orthorhombic ordered SnSe0.8Te0.2 (Immm)
functional: PET-OMat-S (machine-learned potential)
formation energy per atom: -0.40 eV atom⁻¹

CaSbO3 (C2/m)
functional: DFT (LDA)
formation energy per atom: -2.34 eV atom⁻¹

monoclinic NbMoSe4 (niobium molybdenum selenide) (C2/m)
functional: r²SCAN+D3(BJ)
formation energy per atom: -0.86 eV atom⁻¹

tetragonal NdCuGa3 intermetallic (I4mm)
functional: DFT-r2SCAN
formation energy per atom: -0.58 eV atom⁻¹

monoclinic FrRbVS3 (francium rubidium vanadium sulfide) (C2/m)
functional: r²SCAN+rVV10
formation energy per atom: -1.39 eV atom⁻¹

FeGeAsO (Pmc21)
functional: DFT-r2SCAN
formation energy per atom: -0.42 eV atom⁻¹

trigonal TaNb2CN2 (P-3m1)
functional: DFT-r2SCAN
formation energy per atom: -0.98 eV atom⁻¹

rhombohedral Li2Zr2IrPtAlSn (R3m)
functional: HSEsol
formation energy per atom: -0.99 eV atom⁻¹

trigonal Hf6CN2 (P-31m)
functional: DFT-PBEsol
formation energy per atom: -1.12 eV atom⁻¹

trigonal Pt2Ga3 intermetallic (P-3m1)
functional: DFT-r2SCAN
formation energy per atom: -0.64 eV atom⁻¹

rhombohedral La3Y2Se6 (lanthanum yttrium selenide) (R-3m)
functional: r²SCAN+rVV10
formation energy per atom: -2.18 eV atom⁻¹

cubic Zr3SnO8 (zirconium tin oxide) (P-43m)
functional: r²SCAN+rVV10
formation energy per atom: -3.30 eV atom⁻¹

Hf2ZrCuN (P4/mmm)
functional: DFT-PBEsol
formation energy per atom: -0.76 eV atom⁻¹

tetragonal RuPt2Zn intermetallic (P4/mmm)
functional: SCAN
formation energy per atom: -0.14 eV atom⁻¹

tetragonal CuCd2GaS4 (copper cadmium gallium sulfide) (I-42m)
functional: DFT-r2SCAN
formation energy per atom: -0.74 eV atom⁻¹

tetragonal Ti2Cr intermetallic (I4/mmm)
functional: DFT-r2SCAN
formation energy per atom: 0.06 eV atom⁻¹

K3Nb6SBr17 (C2/c)
functional: r²SCAN+rVV10
formation energy per atom: -1.33 eV atom⁻¹

tetragonal Pt5Cu intermetallic (P4/mmm)
functional: SevenNet-l3i5 (machine-learned potential)
formation energy per atom: -0.07 eV atom⁻¹

Ba2TiO4 (P21/c)
functional: B3LYP
formation energy per atom: -3.32 eV atom⁻¹
observed: formation enthalpy -2243 kJ/mol

orthorhombic CoIr2 intermetallic (Immm)
functional: DFT-r2SCAN
formation energy per atom: 0.05 eV atom⁻¹

V5Mo2 (I4/mmm)
functional: DFT-HSE06
formation energy per atom: -0.06 eV atom⁻¹

rhombohedral Na8CeSi6O18 (R-3m)
functional: DFT-r2SCAN
formation energy per atom: -2.74 eV atom⁻¹

monoclinic K2CuIn3Se6 (potassium copper indium selenide) (C2/c)
functional: optB86b-vdW
formation energy per atom: -0.74 eV atom⁻¹

trigonal Cu5AlO3S (P-3m1)
functional: r²SCAN+rVV10
formation energy per atom: -1.08 eV atom⁻¹